DFT results

formula, symmetry, system, method, remark, volume [Å³/atom], experiment
HgNp2Br8, C2/m, -, r2SCAN+rVV10, -, 34.3, -
NbIrGe, P-6m2, -, HSE06, -, 15.2, NbIrGe (Pnma): volume 15.52 Å³/atom (diffraction)
Ba2Sn3PbO6, P1, -, PBEsol, -, 20.6, -
Na2Ti3O7, P21/m, -, revPBE, -, 12.8, volume 12.16 Å³/atom (diffraction)
Bi5V2O12, C2, -, r2SCAN+U, -, 14.2, -
In4Ga3AlAs8, P-4m2, -1.5% uniaxial strain along [110], MACE-MPA-0 (machine-learned potential), -, 26.6, -
HfZrMoN2, R3m, -, HSE06, -, 12.9, -
BaNb2N4, Cc, -, r²SCAN, -, 19.3, -
Nb3Ge2, P4/mbm, -, PBEsol, -, 16.4, -
CaZn2, Imma, -, HSE06+D3, -, 20.1, -
LiF, P63/mmc, -, r²SCAN, -, 9.3, LiF (Fm-3m): volume 8.17 Å³/atom (diffraction)
HfZrTa2Ge2, I4mm, [110] axis strained uniaxially by +1%, PBEsol, -, 18.2, -
SrNiSe3, P63mc, -, AM05, doubtful, 21.8, -
Ca2HfThBr12, Pmm2, -, r2SCAN+D3(BJ), -, 28.4, -
MgHg3Se2Te2, Cmm2, -, r²SCAN, -, 31.8, -
Sr3Ga2N4, C2/c, -, r²SCAN, -, 15.7, -
ordered Ga0.5Al0.5N, P3m1, under 6 GPa, PBEsol, -, 10.6, -
CuInSiSe4, I-4, -, r2SCAN+rVV10, -, 24.6, -
AgBiSnSe3, P3m1, -, r2SCAN+rVV10, -, 25.4, -
BaPt2As, I-42d, -, r2SCAN+rVV10, -, 27.2, -
ScAlPAs, Cm, -, r²SCAN, -, 24.3, -
Na2HgMnCl6, P21/c, -, r2SCAN+U, -, 23.2, -
C20H20F6O4PS12, P-1, under 1.5 GPa, HSE06+D3(BJ), -, 10.7, "C20H20F6O4PS12 (P-1) at ambient pressure: volume 12.20 Å³/atom (293 K, diffraction)"
InSb, Cmcm, -, PBEsol, -, 27.0, InSb (F-43m): volume 34.12 Å³/atom (diffraction)
YAu2Ga2, I4/mmm, -, PET-MAD-S 1.6 (machine-learned potential), -, 19.6, -
C18H8N4O2, P21/c, under 1 GPa, rVV10, -, 9.2, "C18H8N4O2 (P21/c) at ambient pressure: volume 10.16 Å³/atom (296 K, diffraction)"
LaNiIr, Imma, -, r²SCAN, -, 17.6, -
BaBe2MnCl8, R-3, -, r2SCAN+U, -, 22.3, -
CrMnRh4Ga2, P4/mmm, -, r²SCAN, -, 13.6, -
HfTi2Mn9, C2/m, -, r²SCAN, -, 14.6, -
NiLa3O, Pm-3m, -, SCAN, -, 24.1, -
CuCN2, Cmcm, -, PET-OMat-S (machine-learned potential), -, 10.3, volume 10.86 Å³/atom (diffraction)